Calculated properties

Task: estimate the DFT-r2SCAN result for La2BiInO7 [#91].
Answer: E_f -2.51 eV atom⁻¹

Q: What does r2SCAN+U give for Cu2Ge(PO4)2(OH)2·4H2O [#14]?
A: The atomic volume is 9.2 Å^3/atom.
As measured, it has a volume of 9.24 Å³/atom (291 K, diffraction).